Ho has an ionization energy of 581 kJ/mol.

What is the ionization energy of Er? It is 589 kJ/mol.

The element Tm has an ionization energy of 597 kJ/mol.

Yb's ionization energy is 603 kJ/mol.